Calculated properties

When tetragonal La4BiSb3 in I4/mmm is calculated with r²SCAN+rVV10 (remark: metallic, and in good metals electrons carry most of the heat), the ratio of bulk modulus to shear modulus is 1.71, the longitudinal wave velocity is 3.88 km s⁻¹, the v_t is 2.22 km s⁻¹, the average sound velocity is 2.47 km s⁻¹, the Debye characteristic temperature is 224 K and the minimum lattice thermal conductivity κ_min is 0.43 W/m-K.
We ran r2SCAN on Dy12Re5C15 in P-62m (remark: metallic, and in good metals electrons carry most of the heat) and found that its ratio of bulk modulus to shear modulus is 1.83, its longitudinal wave velocity is 4.88 km s⁻¹, its v_t is 2.74 km s⁻¹, its average sound velocity is 3.05 km s⁻¹, its Debye characteristic temperature is 363 K and its minimum lattice thermal conductivity κ_min is 0.92 W/m-K.
When monoclinic BaAu2Ga5 in C2/m is calculated with r2SCAN (remark: metallic, and in good metals electrons carry most of the heat), the ratio of bulk modulus to shear modulus is 2.55, the longitudinal wave velocity is 3.42 km s⁻¹, the v_t is 1.74 km s⁻¹, the average sound velocity is 1.95 km s⁻¹, the Debye characteristic temperature is 211 K and the minimum lattice thermal conductivity κ_min is 0.51 W/m-K.
When triclinic C15H16N2 in P-1 is calculated with r²SCAN+rVV10, the ratio of bulk modulus to shear modulus is 2.33, the longitudinal wave velocity is 3.80 km s⁻¹, the v_t is 1.98 km s⁻¹, the average sound velocity is 2.22 km s⁻¹, the Debye characteristic temperature is 320 K and the minimum lattice thermal conductivity κ_min is 1.0 W/m-K.
When C2H4N8O2Zn in C2/c is calculated with r²SCAN+rVV10, the ratio of bulk modulus to shear modulus is 3.60, the longitudinal wave velocity is 4.66 km s⁻¹, the v_t is 2.10 km s⁻¹, the average sound velocity is 2.37 km s⁻¹, the Debye characteristic temperature is 330 K and the minimum lattice thermal conductivity κ_min is 1.1 W/m-K.
When orthorhombic lanthanum selenite (La2(SeO3)3) in Pnma is calculated with r2SCAN, the ratio of bulk modulus to shear modulus is 2.33, the longitudinal wave velocity is 4.37 km s⁻¹, the v_t is 2.29 km s⁻¹, the average sound velocity is 2.56 km s⁻¹, the Debye characteristic temperature is 306 K and the minimum lattice thermal conductivity κ_min is 0.80 W/m-K.
When orthorhombic YPt2Si in Cmcm is calculated with r2SCAN (remark: metallic, and in good metals electrons carry most of the heat), the ratio of bulk modulus to shear modulus is 2.33, the longitudinal wave velocity is 4.64 km s⁻¹, the v_t is 2.42 km s⁻¹, the average sound velocity is 2.71 km s⁻¹, the Debye characteristic temperature is 312 K and the minimum lattice thermal conductivity κ_min is 0.79 W/m-K.
We ran r2SCAN on cubic Ca3Co4Si4 in I-43m (remark: metallic, and in good metals electrons carry most of the heat) and found that its ratio of bulk modulus to shear modulus is 1.82, its longitudinal wave velocity is 6.71 km s⁻¹, its v_t is 3.78 km s⁻¹, its average sound velocity is 4.20 km s⁻¹, its Debye characteristic temperature is 495 K and its minimum lattice thermal conductivity κ_min is 1.2 W/m-K.
We ran r²SCAN+rVV10 on rhombohedral KPrTe2 in R-3m and found that its ratio of bulk modulus to shear modulus is 1.60, its longitudinal wave velocity is 3.36 km s⁻¹, its v_t is 1.96 km s⁻¹, its average sound velocity is 2.18 km s⁻¹, its Debye characteristic temperature is 194 K and its minimum lattice thermal conductivity κ_min is 0.36 W/m-K.
We ran r²SCAN+U on triclinic Mn3(P2O7)2 in P1 and found that its ratio of bulk modulus to shear modulus is 1.54, its longitudinal wave velocity is 5.04 km s⁻¹, its v_t is 2.97 km s⁻¹, its average sound velocity is 3.29 km s⁻¹, its Debye characteristic temperature is 407 K and its minimum lattice thermal conductivity κ_min is 1.1 W/m-K.
When cubic ScPd2Zn in Fm-3m is calculated with r2SCAN (remark: metallic, and in good metals electrons carry most of the heat), the ratio of bulk modulus to shear modulus is 6.97, the longitudinal wave velocity is 4.35 km s⁻¹, the v_t is 1.51 km s⁻¹, the average sound velocity is 1.72 km s⁻¹, the Debye characteristic temperature is 204 K and the minimum lattice thermal conductivity κ_min is 0.65 W/m-K.
We ran r2SCAN on trigonal Zr3SnCN in P-3m1 (remark: metallic, and in good metals electrons carry most of the heat) and found that its ratio of bulk modulus to shear modulus is 1.60, its longitudinal wave velocity is 6.51 km s⁻¹, its v_t is 3.80 km s⁻¹, its average sound velocity is 4.21 km s⁻¹, its Debye characteristic temperature is 499 K and its minimum lattice thermal conductivity κ_min is 1.2 W/m-K.
We ran r2SCAN on Co2NiAl3 in P4/mmm (remark: metallic, and in good metals electrons carry most of the heat) and found that its ratio of bulk modulus to shear modulus is 1.56, its longitudinal wave velocity is 7.29 km s⁻¹, its v_t is 4.29 km s⁻¹, its average sound velocity is 4.75 km s⁻¹, its Debye characteristic temperature is 626 K and its minimum lattice thermal conductivity κ_min is 1.7 W/m-K.
We ran r2SCAN on trigonal SrLaPd2P2 in P-3m1 (remark: metallic, and in good metals electrons carry most of the heat) and found that its ratio of bulk modulus to shear modulus is 2.15, its longitudinal wave velocity is 4.81 km s⁻¹, its v_t is 2.58 km s⁻¹, its average sound velocity is 2.88 km s⁻¹, its Debye characteristic temperature is 308 K and its minimum lattice thermal conductivity κ_min is 0.71 W/m-K.
We ran r²SCAN+rVV10 on triclinic BaGa2SiSe6 in P1 and found that its ratio of bulk modulus to shear modulus is 1.99, its longitudinal wave velocity is 3.42 km s⁻¹, its v_t is 1.87 km s⁻¹, its average sound velocity is 2.09 km s⁻¹, its Debye characteristic temperature is 209 K and its minimum lattice thermal conductivity κ_min is 0.45 W/m-K.
In the lab, Zn2SiO4 (R-3) shows a Debye temperature of 815 K (willemite, 298 K, calorimetric, effective value from room-temperature heat capacity). We ran r2SCAN on Zn2SiO4 in R-3 and found that its ratio of bulk modulus to shear modulus is 3.86, its longitudinal wave velocity is 6.60 km s⁻¹, its v_t is 2.90 km s⁻¹, its average sound velocity is 3.27 km s⁻¹, its Debye characteristic temperature is 421 K and its minimum lattice thermal conductivity κ_min is 1.3 W/m-K.
We ran r2SCAN on orthorhombic PdPtGe2 in Pmn2_1 (remark: metallic, and in good metals electrons carry most of the heat) and found that its ratio of bulk modulus to shear modulus is 2.49, its longitudinal wave velocity is 4.47 km s⁻¹, its v_t is 2.29 km s⁻¹, its average sound velocity is 2.56 km s⁻¹, its Debye characteristic temperature is 301 K and its minimum lattice thermal conductivity κ_min is 0.78 W/m-K.
Measurements on RuO2 (P42/mnm) find a Debye temperature of 569 K (single crystal, calorimetric, T^3 term of specific heat). When RuO2 in Pa-3 is calculated with r2SCAN, the ratio of bulk modulus to shear modulus is 1.68, the longitudinal wave velocity is 7.86 km s⁻¹, the v_t is 4.53 km s⁻¹, the average sound velocity is 5.03 km s⁻¹, the Debye characteristic temperature is 707 K and the minimum lattice thermal conductivity κ_min is 2.1 W/m-K.
When orthorhombic CuMnSbS4 in Imma is calculated with r2SCAN (remark: metallic, and in good metals electrons carry most of the heat), the ratio of bulk modulus to shear modulus is 2.64, the longitudinal wave velocity is 5.08 km s⁻¹, the v_t is 2.55 km s⁻¹, the average sound velocity is 2.86 km s⁻¹, the Debye characteristic temperature is 315 K and the minimum lattice thermal conductivity κ_min is 0.78 W/m-K.
When hexagonal Ca2Au7Zn12 in P-6 is calculated with r2SCAN (remark: metallic, and in good metals electrons carry most of the heat), the ratio of bulk modulus to shear modulus is 6.08, the longitudinal wave velocity is 3.25 km s⁻¹, the v_t is 1.20 km s⁻¹, the average sound velocity is 1.36 km s⁻¹, the Debye characteristic temperature is 156 K and the minimum lattice thermal conductivity κ_min is 0.47 W/m-K.
When cubic Sr2MnZrO6 in Fm-3m is calculated with r²SCAN+U, the ratio of bulk modulus to shear modulus is 1.63, the longitudinal wave velocity is 7.64 km s⁻¹, the v_t is 4.44 km s⁻¹, the average sound velocity is 4.93 km s⁻¹, the Debye characteristic temperature is 634 K and the minimum lattice thermal conductivity κ_min is 1.7 W/m-K.
When Cr3CP in Cmcm is calculated with r2SCAN (remark: metallic, and in good metals electrons carry most of the heat), the ratio of bulk modulus to shear modulus is 1.23, the longitudinal wave velocity is 6.98 km s⁻¹, the v_t is 4.36 km s⁻¹, the average sound velocity is 4.81 km s⁻¹, the Debye characteristic temperature is 638 K and the minimum lattice thermal conductivity κ_min is 1.7 W/m-K.
When monoclinic C14H10CuN6O4 in Cc is calculated with r²SCAN+rVV10, the ratio of bulk modulus to shear modulus is 3.57, the longitudinal wave velocity is 4.04 km s⁻¹, the v_t is 1.83 km s⁻¹, the average sound velocity is 2.06 km s⁻¹, the Debye characteristic temperature is 278 K and the minimum lattice thermal conductivity κ_min is 0.88 W/m-K.
When monoclinic tartaric acid (C4H6O6) in P2_1 is calculated with r²SCAN+rVV10, the ratio of bulk modulus to shear modulus is 1.69, the longitudinal wave velocity is 4.84 km s⁻¹, the v_t is 2.78 km s⁻¹, the average sound velocity is 3.09 km s⁻¹, the Debye characteristic temperature is 455 K and the minimum lattice thermal conductivity κ_min is 1.4 W/m-K.